We ran r2SCAN, corrected for spin-orbit coupling on PtAs2 (Pa-3) and found that its formation energy from the elements is -0.59 eV per atom. Experimentally, it has a formation enthalpy of -0.6071 eV/atom (powder, 298 K, torsion effusion decomposition pressures).

When AlB2-type B₂Ti (P6/mmm) is calculated with PET-OMAD-S (machine-learned potential), the formation energy from the elements is -1.13 eV per atom. Experiment gives it a formation enthalpy of -77.4 kcal/mol (298 K, oxygen bomb calorimetry).

When Au2HgSnSSe3 (Cm) is calculated with DFT (LDA) (remark: doubtful: it includes the strain energy of another functional's geometry), the formation energy from the elements is -0.11 eV per atom.

When SrMnO3 (Pm-3m) is calculated with DFT-HSE06, the formation energy from the elements is -2.26 eV per atom.

When BaCu₂Ga₂ (I4/mmm) is calculated with DFT-r2SCAN, the formation energy from the elements is -0.27 eV per atom.

When Co₅IrSc₆ (Cmmm) is calculated with DFT-r2SCAN, the formation energy from the elements is -0.45 eV per atom.

We ran r2SCAN+rVV10 on Cs2TcCl5F (I4mm) and found that its formation energy from the elements is -1.96 eV per atom.

When MgOSn (P3m1) is calculated with r2SCAN+rVV10, the formation energy from the elements is -1.56 eV per atom.